Formula	Symmetry	System	measured	Functional	Remark	Result
β-Al0.75In0.5Ga0.75O3/β-(InxGa1−x)2O3 (x = 0.125) heterojunction, (010) orientation, at the in-plane lattice constant of β-In0.25Ga1.75O3	-	-	-	a dielectric-dependent hybrid + SOC	this method failed a lab check: barrier for holes	E_v(first layer) - E_v(second layer) 0.043 eV
amorphous Al2SiO5	-	N on O's site, mean over sites	-	hybrid DFT (HSE06)	this method missed its lab check; a learned potential made the glass; HSE06 spreads holes too much in silica; only 1 of 6 sites gave a value	vertical transition level (0 → +1) relative to the valence band maximum -0.55 eV; vertical charge transition level below the CBM, charge 0 to +1 6.29 eV
Dy4FNa5O16Si4	I-4	temperature: 300 K	-	DFT (r2SCAN)	-	median group velocity of heat-carrying phonons 2.9 km/s
Au2BiNi6SbSn4	P1	-	-	PET-OMat-S (machine-learned potential)	-	heat of formation -0.1 eV/atom
LaPdSi	I41md	-	-	DFT (r2SCAN)	-	heat of formation -1.0 eV/atom
monoclinic CsHO4S	-	-	density = 3.352 g/cm³ (289 K)	DFT (r2SCAN)	-	shear modulus of elasticity 7.8 GPa; Young modulus 20.5 GPa; Poisson ratio (ν) 0.31; volumetric mass density 3.32 g/cm³; inverse volume compressibility 17.7 GPa; universal anisotropy index A^U 1.6
BeTe4Zn3	I-42m	electron transport	-	r²SCAN + SOC	-	Seebeck coefficient (1e+18 cm⁻³ doping, 900 K) -686 μV/K; Seebeck coefficient (1e+19 cm⁻³ doping, 900 K) -489 μV/K; Seebeck coefficient (1e+20 cm⁻³ doping, 900 K) -300 μV/K; Seebeck coefficient (1e+21 cm⁻³ doping, 900 K) -143 μV/K
Br6PbRbSb	P312	-	-	r²SCAN+rVV10	-	electric field gradient V_zz at Sb -0.069 ×10²¹ V/m²; EFG asymmetry parameter η at the Sb site 0.00; Sb quadrupolar coupling magnitude 0.906 MHz; maximum antimony nuclear quadrupole resonance (NQR) frequency 0.272 MHz; electric field gradient V_zz at Br 19.5 ×10²¹ V/m²; EFG asymmetry parameter η at the Br site 0.85
Mo2GaC(0001)/CaZn2As2(0001) interface	-	-	-	r²SCAN+rVV10	this method failed a lab check: work of separation	work of separation (WoS) 2.69 J/m2
Hf3SiO8	I-42m	Cl on O's site, site 8i at 0.2 0.2 0.42	-	r²SCAN with HSE06 band edges	further charges may be stable	donor level (1+/0) above E_v 5.51 eV; donor level (1+/0) below E_c 0.81 eV
LaOPRh	P4/nmm	-	-	DFT (r2SCAN)	-	electric field gradient V_zz at La 3.87 ×10²¹ V/m²; EFG asymmetry parameter η at the La site 0.00; La quadrupolar coupling magnitude 19.3 MHz; maximum lanthanum nuclear quadrupole resonance (NQR) frequency 4.13 MHz; electric field gradient V_zz at Rh 0.84 ×10²¹ V/m²; EFG asymmetry parameter η at the Rh site 0.00
Ba2O6PaRb3	C2/m	-	-	DFT (r2SCAN)	-	electron effective mass m* 3.90 m0
Na2O3Si	Cmc21	electron transport	-	HSE06 + SOC	-	Seebeck coefficient (1e+18 cm⁻³ doping, 600 K) -488 μV/K; Seebeck coefficient (1e+19 cm⁻³ doping, 600 K) -293 μV/K; Seebeck coefficient (1e+20 cm⁻³ doping, 600 K) -120 μV/K
Cs2PbSe2O8	R-3m	-	-	DFT (PBEsol)	-	volume 18 Å3/atom
LiO2Tb	Pnma	electron transport	-	hybrid DFT (HSE06)	-	Seebeck coefficient (1e+18 cm⁻³ doping, 300 K) -539 μV/K; Seebeck coefficient (1e+19 cm⁻³ doping, 300 K) -343 μV/K; Seebeck coefficient (1e+20 cm⁻³ doping, 300 K) -167 μV/K; Seebeck coefficient (1e+21 cm⁻³ doping, 300 K) -52 μV/K
CuAu-ordered CuInS2	-	-	CuInS2 (I-42d): electron mass = 0.16 m_e	MS1	doubtful: the gap is so narrow that the bands may be inverted	electron effective mass m* 0.06 m0
BiO12TbV2W2	Pc	temperature: 300	-	r²SCAN+U	without scattering by spins	phonon thermal conductivity κ_ph in the direction where it is highest, from the Boltzmann equation with r2SCAN+U at 300 K 4.30 W m⁻¹ K⁻¹; average lattice thermal conductivity of the isotopically pure crystal at 300 K (BTE, r2SCAN+U) 3.37 W m⁻¹ K⁻¹; r2SCAN+U phonon thermal conductivity in the a direction at 300 K from Boltzmann transport theory 4.30 W m⁻¹ K⁻¹; lattice thermal conductivity along the b axis at 300 K (BTE, r2SCAN+U) 2.61 W m⁻¹ K⁻¹; κ_ph ∥ c (300 K, BTE, r2SCAN with Hubbard U) 3.20 W m⁻¹ K⁻¹
B2Ba3S6	C2/c	-	-	r²SCAN+rVV10	-	max. phonon frequency 873 cm⁻¹; highest LO phonon frequency at Γ 873 cm⁻¹; average phonon frequency 264 cm⁻¹; Debye temperature from the mean phonon frequency 507 K; largest phonon band gap 300 cm⁻¹; energy of zero-point lattice vibrations 49.1 meV/atom
CdMgTe2	Cm	-	-	r²SCAN+D3(BJ)	doubtful: it includes the strain energy of another functional's geometry	heat of formation -0.8 eV/atom
MoO3	Pna21	vanadium-on-Mo substitution	-	r²SCAN with HSE06 band edges	-	no. of unpaired electrons for defect charge +2 1; no. of unpaired electrons for defect charge +1 0.00; no. of unpaired electrons for defect charge -1 0.00
AlCr3Mn2S8	R-3m	-	-	r²SCAN+rVV10	-	maximum site-projected spin moment 4.244 μB
NiPdSi	P-62m	-	-	DFT (r2SCAN)	-	ρ × λ (worst axis) 21.7 ×10⁻¹⁶ Ω m²
Ba2NdO6Ru	C2/m	(100) slab, outermost layer 2 O, subsurface NdRu, from the bulk band edges	-	DFT (r2SCAN)	4f levels left out	surface ionisation energy 4.5 eV
InGaSb2(001) [zincblende (100)]/gallium antimonide (100), coincidence cell 2	-	-	-	r²SCAN+rVV10	not checked against measurements	E_v(film) - E_v(substrate) 0.06 eV; E_c(film) - E_c(substrate) -0.38 eV